Calculated properties

As measured, Mg2Ru5B4 (Pbam) has a volume of 11.25 Å³/atom (diffraction). We ran r2SCAN on Mg2Ru5B4 in Pbam and found that its volume is 11 Å³/atom.
When Ca3Y3Ge4 in Amm2 is calculated with r2SCAN, the interband ε2 (0.5 eV) is 14, the interband ε2 (0.75 eV) is 12, the interband ε2 (1 eV) is 15, the interband ε2 (1.25 eV) is 16, the interband ε2 (1.5 eV) is 14 and the interband ε2 (2 eV) is 14.
We ran r2SCAN + spin-orbit coupling on BaRh4Se8 in C2/m and found that its valence spin splitting is 0.00 meV, its valence spin splitting coefficient α is 0.00 eV Å, its conduction spin splitting is 0.00 meV and its conduction spin splitting coefficient α is 0.00 eV Å.
We ran r2SCAN on VBe4 in I4/mmm and found that its theoretical band gap is 0.0 eV.
We ran HSE06 on the (110) surface plane of HfFeRhAl in F-43m (slab thickness = 8.6 Å) and found that its magnetic moment is 0.3 μB/atom.
When Ru4Si3 in Pnma is calculated with r2SCAN, the volume is 13 Å³/atom.
When Zr on In's site in zinc-blende InSb in F-43m is calculated with DD-RSH-CAM (remark: further charges may be stable), the transition level above valence band (+1/0) is 0.40 eV and the transition level below conduction band (+1/0) is 0.00 eV.
When RbVO2(IO3)2 in P-1 is calculated with r2SCAN, the mean phonon frequency (Rb) is 71 cm-1, the mean phonon frequency (V) is 375 cm-1, the mean phonon frequency (I) is 190 cm-1 and the mean phonon frequency (O) is 419 cm-1.
We ran SevenNet-l3i5 (machine-learned potential) on In4PAsSb2 in P-4m2 and found that its lowest optical phonon at the zone centre (negative if imaginary) is 38.38 cm⁻¹.
When LaYSe3 in Pmmn is calculated with r2SCAN+rVV10, the electron mass (along b) is 0.34 m_e, the electron mass (along a) is 0.35 m_e and the electron mass (along c) is 0.76 m_e.
When La2Ir2In in Immm is calculated with r2SCAN, the mean Bader basin volume (La) is 21.9 Å³, the mean Bader basin volume (Ir) is 26.2 Å³ and the mean Bader basin volume (In) is 22.4 Å³.
We ran r2SCAN on La2AuGa7 in P-4m2 and found that its mean Bader charge (La) is 1.50 e, its mean Bader charge (Au) is -1.13 e and its mean Bader charge (Ga) is -0.27 e.
We ran r2SCAN on ScPt5Ga in P4/mmm and found that its colour CIELAB (L*) is 81, its colour CIELAB (a*) is 2, its colour CIELAB (b*) is -6 and its colour CIELAB (C*) is 6.
We ran r2SCAN on WMn3B4 in Pm and found that its elastic constant (C46) is -14.8 GPa.
We ran r2SCAN on Ta3Al5 in Cmmm and found that its colour CIELAB (L*) is 78, its colour CIELAB (a*) is 1, its colour CIELAB (b*) is 5 and its colour CIELAB (C*) is 5.
When Al on Mg's site in Mg2SiO4 in Fd-3m is calculated with r2SCAN with HSE06 band edges (remark: further charges may be stable), the unpaired electrons (charge +1) is 0.00 and the unpaired electrons (charge 0) is 1.
We ran Eliashberg theory (on r2SCAN's linear response, with PBEsol's spin-orbit correction) on Hf3ZrC2 in R-3m and found that its Sommerfeld coefficient γ in r2SCAN, with any correction for spin-orbit coupling is 11.58 mJ/(mol K²), its superconducting temperature by anisotropic Eliashberg theory in r2SCAN, with any correction for spin-orbit coupling is 0.6 K, its electron-phonon coupling λ is 0.43, its superconducting temperature by isotropic Eliashberg theory is 0.5 K, its London penetration depth without defects in r2SCAN, with any correction for spin-orbit coupling is 67 nm and its coherence length without defects in r2SCAN, with any correction for spin-orbit coupling is 675 nm.
When Mg4Ni2In3 in C2/m is calculated with r2SCAN, the interband ε2 (3 eV) is 16 and the interband ε2 (5 eV) is 4.0.
When Rb2CuI2Cl2 in Cmce is calculated with r2SCAN+U+rVV10, the mean Bader basin volume (Rb) is 27.5 Å³, the mean Bader basin volume (Cu) is 12.5 Å³, the mean Bader basin volume (I) is 53.2 Å³ and the mean Bader basin volume (Cl) is 27.7 Å³.
We ran r2SCAN on Zr2TiRh2In3 in Amm2 and found that its field gradient Vzz (Zr) is 7.83 ×10²¹ V/m², its field gradient's asymmetry (Zr) is 0.20, its quadrupole coupling size (Zr) is 33.3 MHz, its highest NQR line (Zr) is 9.92 MHz, its field gradient Vzz (Ti) is 3.42 ×10²¹ V/m² and its field gradient's asymmetry (Ti) is 0.37.
We ran PBEsol on VZr2S3Se3 in P3m1 (remark: doubtful: it includes the strain energy of another functional's geometry) and found that its formation energy is -1.2 eV/atom.
We ran HSE06+D3(BJ) on P8SeS3 in P1 and found that its electron effective mass is 0.29 m_e.
We ran r2SCAN on Y2ZrP3 in I4/mmm and found that its mean Bader basin volume (Y) is 14.5 Å³, its mean Bader basin volume (Zr) is 14.6 Å³ and its mean Bader basin volume (P) is 27.9 Å³.
When amorphous In0.51Sn0.49O1.75 is calculated with r2SCAN+rVV10 (remark: a learned potential made the glass), the Cahill-Pohl minimum thermal conductivity at 300 K is 0.93 W/(m K), the Cahill-Pohl minimum thermal conductivity at high temperature is 1.0 W/(m K), the longitudinal speed of sound is 5.19 km/s and the transverse speed of sound is 2.58 km/s.
We ran r2SCAN0 on Na2AlNiO4 in P2/m (at a pressure of 6 GPa) (remark: not the ground state) and found that its magnetic moment is 0.0 μB/atom.
When C14H24N2NiO15P4 in C2/c (at 0.5 GPa) is calculated with M08-SO, the largest spin moment on one atom is 1.734 μB.
When YMnO3 in P63cm (at 600 K) is calculated with r2SCAN+U, the lattice thermal conductivity within one 100 nm grain (a) is 3.2 W/(m K), the lattice thermal conductivity within one 100 nm grain (b) is 3.2 W/(m K) and the lattice thermal conductivity within one 100 nm grain (c) is 4.6 W/(m K).
We ran r2SCAN+rVV10 on CrSb2Se4 in C2/m and found that its magnetisation is 0.26 T and its spin polarisation at Fermi level is 100 %.
We ran r2SCAN+U on MnSO3 in R-3 and found that its highest phonon frequency is 986 cm-1, its highest longitudinal phonon frequency at gamma is 986 cm-1, its mean phonon frequency is 404 cm-1, its Debye temperature of the mean phonon frequency is 775 K, its widest phonon gap is 206 cm-1 and its zero point energy is 75.1 meV/atom.
We ran r2SCAN with HSE06 band edges on V_Bi in Bi2TeO6 in P21/c and found that its zero phonon line (electron capture at charge -2) is 2.86 eV, its relaxation energy (electron capture at charge -2) is 1.39 eV, its mean phonon energy (electron capture at charge -2) is 50 meV, its lower bound on the Huang Rhys factor (electron capture at charge -2) is 27.8, its classical barrier to nonradiative capture (electron capture at charge -2) is 0.39 eV and its emission peak if radiative (electron capture at charge -2) is 1.47 eV.
When the 193Ir Mössbauer spectrum of La2NiIr3Ge4 in P-4m2 is calculated with r2SCAN, the mean isomer shift against Ir metal is 0.52 mm/s.
When amorphous Si0.37As0.33Se0.3 is calculated with r2SCAN+rVV10 (remark: a learned potential made the glass; this method failed its lab check; its conductivities tend to be low), the Allen-Feldman thermal conductivity (600 K) is 0.201 W/(m K).